clinoenstatite (MgSiO3) (P21/c): theory against experiment

### Static dielectric constant
| source | value | notes |
|---|---|---|
| experiment | 6 | clinoenstatite |
| r2SCAN | 6.9 | calculated |

### Density
| source | value | notes |
|---|---|---|
| experiment | 3.19 g/cm³ | clinoenstatite, specific gravity |
| experiment | 3.192 g/cm³ | monoclinic, 298 K |
| experiment | 3.2 g/cm³ | clinoenstatite |
| PBE | 3.083 g/cm³ | calculated |
| r2SCAN | 3.21 g/cm³ | calculated |
| PBEsol | 3.192 g/cm³ | calculated |
| r²SCAN+rVV10 | 3.24 g/cm³ | calculated |
| HSE06 | 3.19 g/cm³ | calculated |
| r²SCAN0 | 3.27 g/cm³ | calculated |
| derived from the RPA on the volume (on r²SCAN's orbitals) | 3.21 g/cm³ | calculated |

### Formation energy
| source | value | notes |
|---|---|---|
| experiment | -1548.5 kJ/mol, or -3.2098 eV/atom | formation enthalpy, clinoenstatite, 298 K |
| experiment | -1550 kJ/mol, or -3.21 eV/atom | formation enthalpy, 298 K, Kubaschewski's thermochemical tables |
| experiment | -1545 kJ/mol, or -3.2026 eV/atom | formation enthalpy, enstatite (monoclinic), 298 K |
| experiment | -1544.2 kJ/mol, or -3.2008 eV/atom | formation enthalpy, low-clinoenstatite, 298 K, calorimetry |
| r²SCAN0 | -3.13 eV/atom | calculated |
| PBE | -2.796 eV/atom | calculated |
| HSE06 | -2.928 eV/atom | calculated |
| r²SCAN+rVV10 | -3.118 eV/atom | calculated |
| r2SCAN | -3.069 eV/atom | calculated |
| PBEsol | -2.92 eV/atom | calculated |
| MACE-MPA-0 (machine-learned potential) | -2.971 eV/atom | calculated |
| SevenNet-l3i5 (machine-learned potential) | -2.806 eV/atom | calculated |

### Volume
| source | value | notes |
|---|---|---|
| experiment | 10.46 Å³/atom | diffraction |
| experiment | 10.45 Å³/atom | diffraction |
| experiment | 10.41 Å³/atom | diffraction |
| experiment | 10.61 Å³/atom | diffraction |
| rigid-ion Morse (force field) | 10.73 Å³/atom | calculated |
| the RPA on the volume (on r²SCAN's orbitals) | 10.4 Å³/atom | calculated |
| PBEsol | 10.43 Å³/atom | calculated |
| PET-OMat-S (machine-learned potential) | 10.81 Å³/atom | calculated |
| r2SCAN | 10.38 Å³/atom | calculated |
| HSE06 | 10.47 Å³/atom | calculated |
| PBE | 10.81 Å³/atom | calculated |
| r²SCAN+rVV10 | 10.28 Å³/atom | calculated |
| PET-OMAD-S (machine-learned potential) | 10.45 Å³/atom | calculated |
| MACE-MPA-0 (machine-learned potential) | 10.84 Å³/atom | calculated |
| SevenNet-l3i5 (machine-learned potential) | 10.79 Å³/atom | calculated |
| r²SCAN0 | 10.2 Å³/atom | calculated |

### Bulk modulus
| source | value | notes |
|---|---|---|
| experiment | 111 GPa | clinoenstatite P21/c |
| r2SCAN | 116 GPa | calculated |
| r²SCAN+rVV10 | 126 GPa | calculated |

### Heat capacity at 300 K
| source | value | notes |
|---|---|---|
| experiment | 19.45 cal/(mol K) | heat capacity, clinoenstatite, 298 K |
| experiment | 82.12 J/(mol K) | heat capacity, clinoenstatite, 298 K |
| experiment | 81.9 J/(mol K) | heat capacity, clinoenstatite, 298 K |
| r2SCAN | 81.5 J/(K mol MgSiO3) | calculated |

### Thermal expansion at 300 K
| source | value | notes |
|---|---|---|
| experiment | 13.5 10⁻⁶/K | clinoenstatite, mean up to 1000 C, approximate |
| experiment | 8.9 10⁻⁶/K | clinoenstatite, 293 to 873 K |
| experiment | 9.97 10⁻⁶/K | 293 to 1094 K, powder X-ray diffraction |
| r2SCAN | 8.5 10⁻⁶/K | calculated |